Computed values

Q: What does r2SCAN+U give for BaMn2Fe4O11 (space group Cc)?
A: The b-axis hole effective mass is 1.1 m₀, the hole eff. mass (6° from a) is 1.8 m₀ and the effective hole mass along a direction tilted 6° from the normal to the a–b plane is 5.4 m₀.

Task: estimate the r2SCAN+rVV10 result for Bi4Au3La3 (space group I-43d).
Answer: net magnetic moment μ 0.00 μ_B/atom

Q: What does r2SCAN+SOC give for conduction-band electrons in Ba2SiTe4 (space group P21/m)?
A: The Seebeck coefficient α for a doping density of 1e+18/cm³ at 600 K is -602 μV K⁻¹, the Seebeck coefficient α for a doping density of 1e+19/cm³ at 600 K is -404 μV K⁻¹, the Seebeck coefficient α for a doping density of 1e+20/cm³ at 600 K is -209 μV K⁻¹ and the Seebeck coefficient α for a doping density of 1e+21/cm³ at 600 K is -56 μV K⁻¹.

Q: What does SevenNet-0 (machine-learned potential) give for MgBa3O (space group Pm-3m) ((001) plane strained biaxially by +2%)?
A: The volume per atom is 36.6 Å³/atom.

Q: What does r2SCAN give for GaTi2ZrC (space group P4/mmm) (remark: metallic, and in good metals electrons carry most of the heat)?
A: The Pugh's ratio B/G is 1.68, the longitudinal speed of sound is 6.91 km s⁻¹, the transverse wave speed cT is 3.98 km s⁻¹, the average sound velocity is 4.42 km s⁻¹, the TD is 526 K and the minimum lattice thermal conductivity κ_min is 1.3 W/mK.

Task: estimate the r2SCAN+rVV10 result for MoW3Te6Se2 (space group P-6m2).
Answer: bulk elastic modulus 43 GPa

Task: estimate the HSE06 result for WMo3N2 (space group Pmm2).
Answer: N(E) within ~0.2 eV of EF 0.282 states/eV per atom

Q: What does r2SCAN with HSE06 band edges give for Ga on Sn's site in half-Heusler ZrNiSn (space group F-43m) (in the growth that favours it most)?
A: The defect formation energy with EF halfway between the VBM and CBM is 0.47 eV.

Task: estimate the r2SCAN+rVV10 result for P6/mmm LaCu2(10-10) on Pnma LaYO3(100).
Answer: shortest interfacial contact distance 1.99 Å and interface dipole Δ 1.71 eV

Q: What does r2SCAN give for AlZnPSe (space group R3m)?
A: The calculated bandgap energy is 2.49 eV.

Task: estimate the r2SCAN result for RhHf2 (space group I4/mmm).
Answer: shear modulus of elasticity 62.1 GPa, E 165 GPa, lateral contraction ratio ν 0.32, crystal density 13.7 g/cm3, bulk modulus under hydrostatic loading 156 GPa and universal anisotropy index A^U 0.28

Q: What does r2SCAN give for GaIn2Y8 (space group C2/m)?
A: The logarithmic derivative of the magnetic moment with respect to volume is 11.1 and the bulk modulus under hydrostatic loading is 45.8 GPa.

Q: What does r2SCAN+rVV10 give for KSb2 (space group C2/m)?
A: The stiffness coefficient c11 is 31.1 GPa, the stiffness coefficient c12 is 19.4 GPa, the stiffness coefficient c13 is 9.1 GPa, the stiffness coefficient c22 is 65.1 GPa, the stiffness coefficient c23 is 6.2 GPa and the stiffness coefficient c33 is 40.0 GPa.

Task: estimate the r2SCAN result for Zr5TiN6 (space group C2/m).
Answer: ωp 7.44 eV, square root of the mean-square Fermi velocity 8.31 ×10⁵ m/s, ρλ 7.69 ×10⁻¹⁶ Ω m², lowest Drude plasma frequency 7.32 eV, maximum plasma energy ħω_p 7.60 eV and ρλ along the most favorable axis 7.36 ×10⁻¹⁶ Ω m²

Q: What does r2SCAN+rVV10 give for LiGaBr4 (space group P21/c)?
A: The magnitude of the Ga quadrupole coupling constant is 9.95 MHz and the highest-frequency Ga NQR line is 5.70 MHz.

Q: What does PBEsol give for chalcopyrite InCuSe2?
A: The volume per atom is 24.1 Å³/atom.
When it is measured, the volume is 24.30 Å³/atom (293 K, diffraction).

Q: What does r2SCAN with HSE06 band edges give for the Ru2B3/GaN(0001) contact (remark: this method failed its lab check)?
A: The electron Schottky barrier is 1.79 eV and the hole Schottky barrier is 1.36 eV.

Q: What does r2SCAN give for Al2ZnPt4Y (space group R-3m)?
A: The density of states at the Fermi level with spin-orbit coupling is 0.33 per eV per atom and the cohesive energy with SOC is 5.17 eV per atom.

Task: estimate the r2SCAN result for Zn15Cu2Hf2 (space group R-3m).
Answer: ratio of absorption cross-section to particle volume for a small sphere suspended in water at wavelengths of 400 to 700 nm 12 μm²/μm³ and ratio of absorption cross-section to particle volume for a small sphere suspended in water at wavelengths of 700 to 1350 nm 5.3 μm²/μm³

Q: What does r2SCAN+rVV10 give for AgBe6Au11O24 (space group Cm)?
A: The bulk elastic modulus is 120 GPa.

Task: estimate the DD-RSH-CAM result for F on O's site in alpha-Ga2O3 (space group R-3c) (remark: further charges may be stable).
Answer: (0/+1) thermodynamic transition level above the valence band edge 5.86 eV and (0/+1) thermodynamic transition level below the conduction band edge 0.02 eV

Q: What does BLYP give for Ca2Sc2O5 (space group P4/mmm)?
A: The lowest q = 0 optical phonon frequency ν_opt (minus sign if imaginary) is -138.8 cm-1, the orientationally averaged electronic relative permittivity εr,∞ is 4.289, the zero-frequency electronic refractive index (directional average) is 2.071 and the birefringence Δn (ne − no) is -0.073.

Q: What does HISS give for Ir5Sn2 (space group P4/mmm) (remark: doubtful: it relaxed to a cell whose proportions differ from the given one's by over 8%)?
A: The lowest q = 0 optical phonon frequency ν_opt (minus sign if imaginary) is 75.16 cm-1.

Q: What does mBEEF give for zincblende BeS (space group F-43m) ((110) plane strained biaxially by -1%)?
A: The volume per atom is 14.1 Å³/atom.

Task: estimate the r2SCAN result for SnRh6Nb5 (space group Cmmm).
Answer: electron occupation of the 5p subshell per tin atom 2.7 and barycentre of the filled part of the Sn 5p band referenced to the Fermi energy -4.13 eV

Q: What does r2SCAN give for AuAg2Mg (space group I-4m2)?
A: The ωp is 8.49 eV, the square root of the mean-square Fermi velocity is 13.4 ×10⁵ m/s, the ρλ is 9.25 ×10⁻¹⁶ Ω m², the lowest Drude plasma frequency is 8.35 eV, the maximum plasma energy ħω_p is 8.78 eV and the ρλ along the most favorable axis is 8.60 ×10⁻¹⁶ Ω m².

Q: What does r2SCAN give for AlFeY (space group Amm2) (remark: metallic, and in good metals electrons carry most of the heat)?
A: The Pugh's ratio B/G is 1.48, the longitudinal speed of sound is 5.52 km s⁻¹, the transverse wave speed cT is 3.29 km s⁻¹, the average sound velocity is 3.64 km s⁻¹, the TD is 409 K and the minimum lattice thermal conductivity κ_min is 0.96 W/mK.

Task: estimate the r2SCAN with HSE06 band edges result for a P-on-Se substitution (PSe) in ScSe2 (space group C2/m) (Wyckoff 4i, x = 0.46, y = 0, z = 0.79, growth conditions giving the defect its lowest formation energy).
Answer: E_form at the VBM (q = -1) 2.40 eV

Task: estimate the a dielectric-dependent hybrid+SOC result for the La0.5Y0.5InO3–PbZrO3 heterointerface, coherently strained to (001)-oriented BiScO3.
Answer: band offset VBM(first layer) − VBM(second layer) -0.629 eV, calculated band gap Eg of the first layer 4.82 eV and calculated band gap Eg of the second layer 3.34 eV

Task: estimate the r2SCAN+rVV10 result for K3H2I (space group P-3m1).
Answer: calculated smallest valence-to-conduction band separation at the same k-point 4.06 eV and calculated band gap including spin-orbit coupling 3.62 eV

Q: What does r2SCAN give for AlCuLa2S5 (space group Cmc21) (remark: signs depend on the cell's orientation)?
A: The ionic Pockels tensor component r33^ion is 1.88 pm/V, the ionic Pockels tensor component r23^ion is 1.64 pm/V, the ionic Pockels tensor component r13^ion is -0.44 pm/V, the ionic Pockels tensor component r42^ion is 0.71 pm/V and the ionic Pockels tensor component r51^ion is 0.71 pm/V.

Q: What does r2SCAN+rVV10 give for MnBiSe2Br (space group Pnma) (T = 300 K)?
A: The κ_lat (a axis) is 0.94 W/mK, the b-direction phonon thermal conductivity kph is 1.6 W/mK and the phonon thermal conductivity parallel to c is 0.71 W/mK.